Simulation summary

According to DFT-r2SCAN, tetragonal Zr₅Mo (P4/mmm) has a volume-normalized absorption cross section of a small nanosphere in water (400–700 nm) of 15 μm²/μm³ and a volume-normalized absorption cross section of a small nanosphere in water (700–1350 nm) of 4.7 μm²/μm³.
At the DFT-r2SCAN level, orthorhombic Rb₂PbO₃ (Pnma) shows an elastic tensor component C44 of 13.3 GPa, an elastic tensor component C55 of 24.4 GPa and an elastic tensor component C66 of 9.9 GPa.
At the DFT-r2SCAN level, La6ZnGe2S14 (P3) shows a NLO coefficient d_powder of 4.35 pm/V, a largest nonlinear optical coefficient d with fundamental and second harmonic polarised in the same direction of 5.36 pm/V and a Miller coefficient of 0.026 pm/V.
At the r²SCAN+rVV10 level, hexagonal Sr₃SbN (P6₃/mmc) (at 300 K) shows a median group velocity of heat-carrying phonons along the direction of lowest thermal conductivity of 1.7 km s⁻¹ and a median lifetime of phonons carrying heat along the worst-conducting direction of 7.8 ps.
According to HSE06+SOC, electrons in Rb3Sc(OH)6 (R-3c) has a Seebeck coefficient S at T = 600 K and doping concentration 1e+18 cm⁻³ of -497 μV K⁻¹, a Seebeck coefficient S at T = 600 K and doping concentration 1e+19 cm⁻³ of -302 μV K⁻¹ and a Seebeck coefficient S at T = 600 K and doping concentration 1e+20 cm⁻³ of -127 μV K⁻¹.
According to r²SCAN+rVV10 with HSE06 band edges, CaTiO₃ (001) (Pnma) on YScO₃ (100) (Pnma) has an Ev(CaTiO₃) - Ev(YScO₃) of -0.112 eV and an Ec(CaTiO₃) - Ec(YScO₃) of -2.49 eV.
According to r²SCAN+rVV10, β-gallium selenide (at 300 K) has a phonon thermal conductivity of 18 W/mK, a lattice thermal conductivity κ_pure of isotopically pure material of 19 W/mK, a phonon thermal conductivity κph in grains of size 100 nm of 8.0 W/mK, a lattice thermal diffusivity of 11 mm²/s, a constant-volume volumetric heat capacity ρc_v of 1.59 MJ/(m³ K) and a specific-heat-weighted anharmonic phonon linewidth in percent of frequency of 0.70. Measurements on GaSe (P-6m2) find a thermal conductivity of 16.2 W/(m K) (single crystal, in the basal plane, 300 K, read from curves of Guseinov & Rasulov 1966).
At the r²SCAN+U+rVV10 shifted to the HSE06 gap level, monoclinic Mg₃CrBr₈ (C2/m) shows a refractive index (589 nm, 24° from c) of 1.83, a refractive index n at 15° from [010] (λ = 589 nm) of 1.86 and a n(589 nm) at 17° from the a axis of 1.89.
At the DFT-r2SCAN level, bcc rubidium shows a mean net atomic charge of Rb from Bader analysis of 0.00 e.
According to r²SCAN+rVV10, monoclinic Hf₂TiSnTe₆S₂ (P2/m) has a length of lattice vector a of 9.304 angstrom, a unit-cell parameter b of 3.839 angstrom, a unit-cell edge length c of 9.816 angstrom, a crystallographic density Dx of 6.410 g/cm3, an average nearest-neighbor distance of 2.683 angstrom and a β (conventional cell) of 90.04 °.
At the HISS level, rhombohedral Zn₂SeTe (R3m) shows a theoretical Eg of 1.9 eV. In experiments on ZnSe0.5Te0.5 (alloy, F-43m), the band gap is 2.12 eV.
According to r²SCAN+rVV10, MgBr₂ (0001) (P-3m1) grown on LaCuO₂ (01-12) (R-3m) has an interfacial work of separation of 0.256 J/m², a minimum distance across the interface d_min of 3.12 angstrom and an interface dipole potential step ΔV of -0.132 eV.
At the DFT-r2SCAN level, orthorhombic Cu₂Al (Cmc2₁) shows an average DOS within approximately ±0.2 eV of the Fermi level of 0.285 states/eV per atom.
According to r²SCAN+rVV10, triclinic BaSb₂F₁₂ (barium hexafluoroantimonate) (P-1) has a F_vib(50 K) of 55 meV/atom, a F_vib(100 K) of 52 meV/atom, a F_vib(200 K) of 38 meV/atom, a F_vib(298 K) of 15 meV/atom, a F_vib(600 K) of -91 meV/atom and a F_vib(1000 K) of -290 meV/atom.
At the DFT-r2SCAN level, rhombohedral SrCa₂WO₆ (R3) shows a F_vib(50 K) of 61 meV/atom, a F_vib(100 K) of 59 meV/atom, a F_vib(200 K) of 49 meV/atom, a F_vib(298 K) of 31 meV/atom, a F_vib(600 K) of -62 meV/atom and a F_vib(1000 K) of -241 meV/atom.
According to DFT-PBEsol, Ti4Rh4AsP3 (P-43m) has a cell volume per atom of 16 Å^3/atom.
At the DFT-r2SCAN level, NdTaO4 (C2/c) shows a F_vib(50 K) of 65 meV/atom, a F_vib(100 K) of 64 meV/atom, a F_vib(200 K) of 53 meV/atom, a F_vib(298 K) of 36 meV/atom, a F_vib(600 K) of -55 meV/atom and a F_vib(1000 K) of -230 meV/atom.
At the r²SCAN+rVV10 level, P63/mmc Ru(0001) on R-3m NaHoS2(0001) (remark: this method failed a lab check: work of separation) shows an interfacial work of separation of 0.472 J/m².
According to r²SCAN+U shifted to the HSE06 gap, monoclinic Bi₄Al₇CrO₁₈ (P2) has an index of refraction along b at a wavelength of 589 nm of 1.99, a principal refractive index at 589 nm (axis nearly normal to the ab plane) of 2.01 and a n(589 nm) at 7° from the a axis of 2.02.
According to DFT-r2SCAN, rhombohedral Y₅Fe₂B₆ (R-3m) has a bulk elastic modulus of 84 GPa.
At the r²SCAN+rVV10 level, triclinic C₄N₅S₃ (P-1) (at 1.5 GPa) shows a cell volume per atom of 12 Å^3/atom. Experiment gives C4N5S3 (P-1) at ambient pressure a volume of 13.91 Å³/atom (293 K, diffraction).
At the DFT-HSE06 level, monoclinic Na₃BS₃ (sodium orthothioborate) (C2/c) shows a theoretical Eg of 3.6 eV.
At the DFT-r2SCAN level, the (112) facet of tetragonal La₂Ni₄GaP₃ (P-4m2) (NiP termination above La₂Ni₂GaP) shows a work function Φ of 3.5 eV.
At the HSE06+SOC level, n-type carriers in orthorhombic SrHfO₃ (strontium hafnate) (Cmcm) shows a peak relaxation-time-normalized power factor at 300 K of 6.3 ×10¹⁰ W/(m K² s), a peak relaxation-time-normalized power factor at 600 K of 24 ×10¹⁰ W/(m K² s) and a peak relaxation-time-normalized power factor at 900 K of 48 ×10¹⁰ W/(m K² s).
At the AM05 level, CaO2 (C2/c) shows a cell volume per atom of 12 Å^3/atom.
At the DFT-r2SCAN level, tetragonal MgNi₂P₂ (I4/mmm) shows a density of states at the Fermi energy of 0.41 per eV per atom.
At the BLYP+D3(BJ) level, tetragonal Ba₂GeSiN₄ (I-4) shows a theoretical minimum direct band gap of 2.710 eV.
At the DFT-HSE06 level, monoclinic Sr₂Bi₂O₂S₃ (C2/m) shows an average Bi nearest-neighbor distance of 2.061 angstrom.
According to r²SCAN+D4, rhombohedral Rb₃SbF₆ (R3) has a cell volume per atom of 20 Å^3/atom.
At the r²SCAN+rVV10 level, RbTlCdCl6 (P312) shows an effective hole mass parallel to the ab plane of 7.4 m_0.
At the DFT-r2SCAN level, the (001) surface of SrCu2S2 (I41/amd) shows a γ_surf of 0.5 J/m².
At the DFT-r2SCAN level, the (101) facet of chalcopyrite silver aluminum telluride shows a γ_surf of 0.3 J/m².